Measured properties

Rb3InSi5H2O14 (Cc, Z = 4, 298 K, diffraction) by measurement -> cell volume V 1420 Å³
Gd2SO2 (P-3m1, Z = 1, diffraction) by measurement -> cell volume V 86 Å³
Tl (α, A3, P63/mmc, 2 atoms per cell) by measurement -> cell volume V 57 Å³
Ti3Al (D019, P63/mmc, 8 atoms per cell) by measurement -> cell volume V 130 Å³
TiC (B1 (NaCl), Fm-3m, Z = 4, MC_x) by measurement -> cell volume V 81 Å³
PbZrO3 (cubic perovskite, paraelectric, Pm-3m, 5 atoms per cell, 523 K) by measurement -> cell volume V 72 Å³
GdC2 (CaC2 type, I4/mmm, 6 atoms per cell) by measurement -> cell volume V 87 Å³
ZrNi (orthorhombic Cmcm, Cmcm, 8 atoms per cell, 300 K, powder XRD) by measurement -> cell volume V 134 Å³
Th2Co7 (β, rhombohedral β-Gd2Co7 type, R-3m, hexagonal axes, Z = 6, X-ray powder diffraction) by measurement -> cell volume V 809 Å³
KNiF3 (Pm-3m, Z = 1) by measurement -> cell volume V 64 Å³
Mg2SiO4 (Imma, Z = 8, diffraction) by measurement -> cell volume V 538 Å³
SrF2 (cubic, Fm-3m, Z = 4) by measurement -> cell volume V 194 Å³